First-principles data

* U<sub>2</sub>OsC<sub>2</sub> (I4/mmm): PBEsol, quasi-harmonic to first order, at constant pressure heat capacity at constant pressure at 300 K by PBEsol 110.5 J/(mol K)
* Li<sub>2</sub>PdGa (F-43m): DFT-PBEsol lowest optical phonon at the zone centre (negative if imaginary) 159.4 cm⁻¹, mean linear thermal expansion coefficient at 300 K 18.13 10⁻⁶/K, mean Grüneisen parameter at 300 K 1.550, heat capacity at constant pressure at 300 K 90.68 J/(mol K), entropy at 298.15 K 112.00 J/(mol K)
* SrAu<sub>2</sub>Si<sub>2</sub> (I4/mmm), element: Au: PBEsol, harmonic ratio of the lowest phonon gap's upper edge to its lower (1 if there is no gap) by PBEsol 1.66, zero-point energy by PBEsol 28.3 meV per atom, vibrational entropy at 298 K by PBEsol 192.5 J/(mol K), mean frequency of Au's vibrations by PBEsol 83 cm⁻¹, mean force constant of Au by PBEsol 112 N/m, root-mean-square displacement of Au along one axis at 0 K by PBEsol 0.0364 Å
* NiCu<sub>2</sub>Hg (P4/mmm): PET-OMAD-S (machine-learned potential) lowest optical phonon at the zone centre (negative if imaginary) 105.9 cm⁻¹, mean linear thermal expansion coefficient at 300 K 15.73 10⁻⁶/K, mean Grüneisen parameter at 300 K 2.315, heat capacity at constant pressure at 300 K 98.60 J/(mol K), entropy at 298.15 K 146.76 J/(mol K)
* CrSO<sub>4</sub>F (I-4): a learned potential, harmonic, at constant volume, on a structure that the potential relaxed and DFT didn't harmonic heat capacity at 298 K by a learned potential 111.3 J/(mol K)
* half-Heusler LuPdSb: DFT-PBEsol lowest optical phonon at the zone centre (negative if imaginary) 142.3 cm⁻¹, mean linear thermal expansion coefficient at 300 K 10.03 10⁻⁶/K, mean Grüneisen parameter at 300 K 1.739, heat capacity at constant pressure at 300 K 73.56 J/(mol K), entropy at 298.15 K 117.78 J/(mol K)
* Ag2HgF4 (Pbam): a learned potential, harmonic, at constant volume, on a structure that the potential relaxed and DFT didn't harmonic heat capacity at 298 K by a learned potential 163.1 J/(mol K)
* HfNbB<sub>4</sub> (Pmmm): DFT-PBEsol mean linear thermal expansion coefficient at 300 K 5.369 10⁻⁶/K, mean Grüneisen parameter at 300 K 1.593, heat capacity at constant pressure at 300 K 97.74 J/(mol K), entropy at 298.15 K 80.94 J/(mol K)
* TiNb<sub>3</sub>H<sub>8</sub> (Pm-3m): DFT-PBEsol mean linear thermal expansion coefficient at 300 K 4.406 10⁻⁶/K, mean Grüneisen parameter at 300 K 1.145, heat capacity at constant pressure at 300 K 113.70 J/(mol K), entropy at 298.15 K 127.7 J/(mol K)
* KMgP (P4/nmm): r²SCAN, harmonic ratio of the lowest phonon gap's upper edge to its lower (1 if there is no gap) by r2SCAN 1, top of the phonon spectrum by r2SCAN 366 cm⁻¹, frequency of the lowest optical phonon at the zone's centre by r2SCAN (negative if imaginary) 108 cm⁻¹, harmonic heat capacity at 298 K by r2SCAN 68.7 J/(mol K), mean frequency of K's vibrations by r2SCAN 112 cm⁻¹, root-mean-square displacement of K along one axis at 298 K by r2SCAN 0.137 Å
* BaAc<sub>2</sub>PtO<sub>5</sub> (P4/mbm), element: Ba: PBEsol, harmonic, at constant volume harmonic heat capacity at 298 K by PBEsol 193.5 J/(mol K)
* ordered Cd<sub>0.5</sub>Hg<sub>0.5</sub>S (P-4m2): DFT-PBEsol lowest optical phonon at the zone centre (negative if imaginary) 34.14 cm⁻¹, mean Grüneisen parameter at 300 K 0.357, heat capacity at constant pressure at 300 K 46.66 J/(mol K), entropy at 298.15 K 80.06 J/(mol K)
* Ca3PbTe4 (Pm-3m): DFT-PBEsol mean linear thermal expansion coefficient at 300 K 17.11 10⁻⁶/K, mean Grüneisen parameter at 300 K 1.670, heat capacity at constant pressure at 300 K 199.44 J/(mol K), entropy at 298.15 K 356.16 J/(mol K), birefringence (extraordinary less ordinary index) 0.000
* Ti<sub>3</sub>Mo<sub>3</sub>Sn<sub>2</sub>B (P-62m), element: Sn: PBEsol, harmonic, at constant volume harmonic heat capacity at 298 K by PBEsol 198.9 J/(mol K)
* beryllium telluride (BeTe) (F-43m): PET-OMAD-S (machine-learned potential) mean linear thermal expansion coefficient at 300 K 7.026 10⁻⁶/K, mean Grüneisen parameter at 300 K 0.799, heat capacity at constant pressure at 300 K 41.26 J/(mol K), entropy at 298.15 K 53.10 J/(mol K) [experimental value: linear thermal expansion coefficient = 7.66 10⁻⁶/K (zinc blende, 300 K)]
* silicon-II (Si): DFT-PBEsol lowest optical phonon at the zone centre (negative if imaginary) 124.3 cm⁻¹, mean linear thermal expansion coefficient at 300 K 11.83 10⁻⁶/K, thermal expansion coefficient along the c axis at 300 K 25.88 10⁻⁶/K, mean Grüneisen parameter at 300 K 1.644, heat capacity at constant pressure at 300 K 22.92 J/(mol K), entropy at 298.15 K 26.02 J/(mol K) [experimental value: Si (A4, Fd-3m): standard entropy = 18.72 J/(mol K) (298 K); Si (Fd-3m): Grüneisen parameter = 0.44 (298 K, heat capacity taken from Debye model, expansion and bulk modulus), heat capacity = 20 J/(mol K) (300 K); Si (diamond, Fd-3m): linear thermal expansion coefficient = 2.5 10⁻⁶/K (300 K); Si (fcc, Fd-3m): linear thermal expansion coefficient = 2.5 10⁻⁶/K (293 K)]
* NaAlSiO<sub>4</sub> (I-4): a learned potential, harmonic, at constant volume, on a structure that the potential relaxed and DFT didn't harmonic heat capacity at 298 K by a learned potential 114.8 J/(mol K) [experimental value: NaAlSiO4 (nepheline, P63): heat capacity = 28.38 cal/(mol K) (298 K)]
* hcp osmium (Os): DFT-PBEsol entropy at 298.15 K 31.88 J/(mol K) [experimental value: standard entropy = 32.6 J/(mol K) (298.15 K)]
* CaNi<sub>2</sub>P<sub>2</sub> (I4/mmm): PBEsol, harmonic ratio of the lowest phonon gap's upper edge to its lower (1 if there is no gap) by PBEsol 1.16, zero-point energy by PBEsol 43.5 meV per atom, vibrational entropy at 298 K by PBEsol 127.0 J/(mol K)
* ZrGaAl<sub>2</sub> (I4/mmm), temperature: 300: PET-OMAD, anharmonic (SCPH), at 300 K, on a structure that the potential relaxed and DFT didn't volume at 300 K by SCPH in a learned potential 17.19 Å³ per atom, vibrational entropy at 300 K by SCPH in a learned potential 113.2 J/(mol K)
* anatase (titanium dioxide) (TiO2): PET-OMAD-S (machine-learned potential) lowest optical phonon at the zone centre (negative if imaginary) 124.6 cm⁻¹, mean linear thermal expansion coefficient at 300 K 6.416 10⁻⁶/K, mean Grüneisen parameter at 300 K 1.272, heat capacity at constant pressure at 300 K 56.61 J/(mol K), entropy at 298.15 K 52.50 J/(mol K) [experimental value: linear thermal expansion coefficient = 10.2 10⁻⁶/K (anatase, polycrystal), heat capacity = 55.48 J/(mol K) (anatase, 298 K), standard entropy = 49.92 J/(mol K) (anatase, 298 K); TiO2 (rutile, P42/mnm): Grüneisen parameter = 1.657 (298 K, thermal, from Hill average bulk modulus, resonance)]
* LiCu<sub>2</sub>Al (Fm-3m): PET-MAD corrected by r²SCAN, by thermodynamic integration melting point 822 K, heat of fusion by a potential corrected by DFT 40.8 kJ/mol, change of volume on melting by a potential corrected by DFT 8.9 %
* A15 Nb<sub>3</sub>Ir: DFT-PBEsol lowest optical phonon at the zone centre (negative if imaginary) 108.5 cm⁻¹, mean linear thermal expansion coefficient at 300 K 5.412 10⁻⁶/K, mean Grüneisen parameter at 300 K 1.633, heat capacity at constant pressure at 300 K 97.00 J/(mol K), entropy at 298.15 K 132.52 J/(mol K)
* DyMoB<sub>4</sub> (Pbam): r²SCAN, quasi-harmonic to first order, at constant pressure, with the electrons' part, if any heat capacity at constant pressure at 300 K by r2SCAN 99.0 J/(mol K)